Calculated properties

Compound, Space group, System, experiment, Functional, Remark, Result
Ba2HgSb2, Cmc21, -, -, r2SCAN+rVV10, -, shear modulus G 17.1 GPa; modulus of elasticity in tension 43.8 GPa; Poisson ratio (ν) 0.28; density 6.38 g/cm3; inverse volume compressibility 31.4 GPa; universal elastic anisotropy index 1.0
Ti2Ir3Al2, R-3m, -, -, r2SCAN meta-GGA, -, average Ti Bader charge 1.55 e; average Ir Bader charge -2.43 e; average Al Bader charge 2.10 e
Rh4Cu2In2BC, I4/mmm, -, -, mBEEF, -, N(E) within ~0.2 eV of EF 0.299 states/eV per atom
Ca2LaYS4, P2/m, -, -, r2SCAN meta-GGA, -, ε1 at 633 nm 0.08; ε2 at 633 nm 1.4
Rb2FeI4, P21, -, -, r2SCAN+U+rVV10, -, electron DOS effective mass 22 m0; NC (300 K) 2.7e+21 per cm³; splitting between the lowest CB and the next like-spin CB 0.19 eV; mh 4.5 m0; valence-band density-of-states effective mass 5.2 m0; NV (300 K) 3e+20 per cm³
Cs3La2AcS6, C2/m, -, -, r2SCAN meta-GGA, -, r2SCAN Eg w/o SOC 2.88 eV
Sc2NiRu3, R-3m, -, -, r2SCAN meta-GGA, -, volume per atom 15 Å^3/atom
ordered SnPtS1.5Se2.5, P3m1, "neutral Pt vacancy (next to 6 Se), 48-atom cell, chemical potentials of the pure elements", -, vdW-DF-cx, doubtful: it includes the strain energy of another functional's geometry, defect formation enthalpy ΔHf 3.3 eV
Sc3SiC, Pm-3m, -, -, SevenNet-l3i5 (machine-learned potential), -, "isotropic aggregate VP 7.688 km s⁻¹; speed of sound (shear waves, polycrystal) 4.329 km s⁻¹; Debye temperature from elastic wave velocities 551.9 K"
cubic Au(111) on top of orthorhombic SrCaSi(100), -, -, -, r2SCAN+rVV10 with HSE06 band edges, this method failed a lab check: a barrier's change between two metals on one substrate, n-type Schottky barrier height 0.686 eV; p-type Schottky barrier height 0.155 eV
BaBiSbO6, P-31c, -, -, r2SCAN meta-GGA, -, bulk modulus B 86 GPa
Zr2Ni2Al, P4/mbm, -, -, r2SCAN meta-GGA, -, EFG tensor eigenvalue Vzz for Zr 4.29 ×10²¹ V/m²; (Vxx − Vyy)/Vzz at the Zr site 0.55; magnitude of CQ(Zr) 18.2 MHz; Zr NQR frequency ν_NQR (highest line) 5.20 MHz; EFG tensor eigenvalue Vzz for Ni 7.02 ×10²¹ V/m²; (Vxx − Vyy)/Vzz at the Ni site 0.10
AlRuF6, R-3, -, -, r2SCAN meta-GGA, -, magnetic moment 0.1 μ_B/atom
BaZn2Al4, Cmmm, -, -, r2SCAN meta-GGA, -, Ba 5d PDOS at EF (states/eV/Ba atom) 0.49; Zn 3d PDOS at EF (states/eV/Zn atom) 0.010; Al 3p PDOS at EF (states/eV/Al atom) 0.32
Li2V(PO4)F2, Pnma, -, -, r2SCAN+U, the magnetic order is undecided, magnetic moment 0.2 μ_B/atom
Ca3WO6, P21/c, -, -, r2SCAN meta-GGA, -, peak center of the strongest Raman line 812 cm^-1; percentage of the total Raman spectral area in the strongest line 38; differential Raman cross section per unit volume of the strongest line 210 ×10⁻⁹ per cm per sr; differential Raman cross section per unit volume summed over all lines 550 ×10⁻⁹ per cm per sr; average electronic contribution to the dielectric constant 4.04
Ag2Mn2InS6, C2/m, -, -, r2SCAN meta-GGA, -, EFG tensor eigenvalue Vzz for In 3.50 ×10²¹ V/m²; (Vxx − Vyy)/Vzz at the In site 0.86; magnitude of CQ(In) 65.3 MHz; In NQR frequency ν_NQR (highest line) 10.2 MHz
I4/m Hf5Te4(110) on Pnma Co2Si(001), -, -, -, r2SCAN+rVV10, -, separation work 2.20 J/m²; shortest interatomic distance across the interface 2.55 Å; contact potential -1.32 eV
Chevrel-phase Mo3Te4, -, -, -, r2SCAN meta-GGA, -, absorptive part of the interband relative permittivity at 3 eV 16; absorptive part of the interband relative permittivity at 5 eV 9.3
Sr2BaGa, P4mm, -, -, HSE06 hybrid DFT, -, Debye temperature from elastic wave velocities 165.1 K
YSbO4, P-1, (102) surface, -, r2SCAN meta-GGA, -, surface formation energy 1.3 J/m²
Mg8NiAg2, C2/m, -, -, r2SCAN meta-GGA, -, reflectance at 450 nm 76 %; reflectance at 550 nm 78 %; reflectance at 633 nm 76 %; reflectance at 650 nm 75 %
Fe2Sn(PO4)3, R-3c, -, -, r2SCAN+U, -, volume per atom 13 Å^3/atom
Ag3GeF6, Pnnm, -, -, r2SCAN meta-GGA, -, luminous transmittance T_lum for a 10 nm thin film 91 %; spectral extent of optical hyperbolicity 0.33 eV; average interband dielectric loss factor ε″ over the 800–2500 nm band 0.02
YbSn, P4/mmm, -, volume 27.06 Å³/atom (diffraction), r2SCAN meta-GGA, -, volume per atom 26 Å^3/atom
alpha-Na2PtO3, -, for T = 300 K, -, r2SCAN meta-GGA, -, "median vg (heat carriers, lowest-κ direction) 1.7 km s⁻¹; median lifetime of the phonons responsible for heat conduction along the hardest heat-flow direction 16 ps"
GaVF3, Pm-3m, -, -, r2SCAN+U shifted to the HSE06 gap, -, long-wavelength refractive index 1.82; optical permittivity ε_opt 3.31; index of refraction n for 589 nm light 1.91; lowest photon energy with direct absorption coefficient α_dir ≥ 1 μm⁻¹ 2.30 eV; calculated offset of the absorption onset above the band gap 0.48 eV; lowest photon energy with direct absorption coefficient α_dir ≥ 10 μm⁻¹ 5.28 eV
TiTaO4, I41/a, -, -, r2SCAN+U, -, maximum on-site magnetic moment 0.69 μB; Js 0.00 T; E(lowest non-FM order) − E(FM) -2 meV per magnetic atom
Sr5Ag2Au, I4/mcm, -, -, r2SCAN meta-GGA, -, Sr 4d PDOS at EF (states/eV/Sr atom) 0.60; Ag 4d PDOS at EF (states/eV/Ag atom) 0.025; Au 5d PDOS at EF (states/eV/Au atom) 0.045
LaAuGa3, Cmcm, -, -, r2SCAN meta-GGA, -, absorptive part of the interband relative permittivity at 0.5 eV 46; absorptive part of the interband relative permittivity at 0.75 eV 29; absorptive part of the interband relative permittivity at 1 eV 25; absorptive part of the interband relative permittivity at 1.25 eV 24; absorptive part of the interband relative permittivity at 1.5 eV 24; absorptive part of the interband relative permittivity at 2 eV 23
CuNiIO6, P42nm, -, -, r2SCAN meta-GGA, -, EFG tensor eigenvalue Vzz for Cu 1.07 ×10²¹ V/m²; (Vxx − Vyy)/Vzz at the Cu site 0.07; magnitude of CQ(Cu) 5.69 MHz; Cu NQR frequency ν_NQR (highest line) 2.85 MHz; EFG tensor eigenvalue Vzz for Ni 0.62 ×10²¹ V/m²; (Vxx − Vyy)/Vzz at the Ni site 0.37
WMoBeB, Amm2, -, -, r2SCAN meta-GGA, -, magnitude of CQ(B) 0.087 MHz; B NQR frequency ν_NQR (highest line) 0.046 MHz